DFT results

Q: What does DFT (r2SCAN) give for RaPtO3 in P63mc?
A: The field gradient Vzz (Ra) is 23.0 ×10²¹ V/m², the field gradient's asymmetry (Ra) is 0.00, the field gradient Vzz (O) is -13.4 ×10²¹ V/m², the field gradient's asymmetry (O) is 0.28, the quadrupole coupling size (O) is 8.31 MHz and the highest NQR line (O) is 2.45 MHz.

Task: estimate the DFT (r2SCAN) result for Ni$_{2}$Cu$_{3}$Al$_{3}$ in #2.
Answer: mean Bader basin volume (Ni) 16.4 Å³, mean Bader basin volume (Cu) 14.6 Å³ and mean Bader basin volume (Al) 6.5 Å³

Experiment gives MgTa2O6 (P42/mnm) a refractive index of 2.18 (along c, direct focusing in a polarizing microscope).
Task: estimate the hybrid DFT (HSE06) result for MgTa$_{2}$O$_{6}$ in #150.
Answer: electronic permittivity 4.48, refractive index 2.12, birefringence 0.105, reflectance below the gap 0.128 and electronic polarisability 12.7 Å³ per formula unit

Task: estimate the DFT (r2SCAN) result for Ca$_{3}$Pd$_{2}$ in #148.
Answer: rms displacement along one axis at 298 K (Ca) 0.116 Å and rms displacement along one axis at 298 K (Pd) 0.125 Å